DFT (PBEsol) gives Mo2PtTa (space group P42/mmc) a volume of 16 Å³/atom.

MACE-MPA-0 (machine-learned potential) gives AsNbSi (space group P4/nmm) a volume of 16 Å³/atom. In experiments on it, the volume is 16.04 Å³/atom (diffraction).

DFT (PBEsol) predicts that rock salt rubidium chloride (space group Fm-3m) has a volume of 35 Å³/atom. Measurements on RbCl (Fm-3m) find a volume of 35.60 Å³/atom (diffraction).

DFT (PBEsol) gives rock salt niobium carbide (at 7.5 GPa) a volume of 11 Å³/atom. Experiment gives NbC (Fm-3m) at ambient pressure a volume of 11.16 Å³/atom (diffraction).

DFT (PBEsol) gives Cd3Se4Zn (space group Cm) a volume of 27 Å³/atom.

PBE+U gives Ca2CrF6O (space group Cc) a volume of 13 Å³/atom.

PET-OMAD-S (machine-learned potential) gives hexagonal La2O3 (space group P-3m1) (at 8 GPa) (remark: doubtful: it relaxed to a cell whose proportions differ from the given one's by over 8%) a volume of 15 Å³/atom. Measurements on La2O3 (Ia-3) at ambient pressure find a volume of 18.62 Å³/atom (diffraction).

r2SCAN+rVV10 gives FH2Lu3Te3 (space group P-62m) a volume of 19 Å³/atom.

DFT-LDA predicts that Ir2ZnZr (space group Fm-3m) has a volume of 15 Å³/atom.

r2SCAN+rVV10 gives GeHgSe3 (space group C2221) a volume of 28 Å³/atom.

r2SCAN meta-GGA predicts that CaP2Pa (space group I41/amd) has a volume of 23 Å³/atom.

DFT (PBE) predicts that zinc blende indium antimonide has a volume of 37 Å³/atom. Experimentally, it has a volume of 33.98 Å³/atom (diffraction).

DFT (PBEsol) predicts that NaCl-type scandium arsenide has a volume of 20 Å³/atom. Experiment gives ScAs (Fm-3m) a volume of 20.39 Å³/atom (diffraction).

r2SCAN meta-GGA gives HgLi3 (space group Pnma) a volume of 20 Å³/atom. As measured, HgLi3 (Fm-3m) has a volume of 17.65 Å³/atom (diffraction).

r2SCAN meta-GGA gives FeGe5La2Mn2 (space group P4mm) a volume of 20 Å³/atom.

rev-vdW-DF2 predicts that I2La2Sb (space group P-3m1) has a volume of 39 Å³/atom.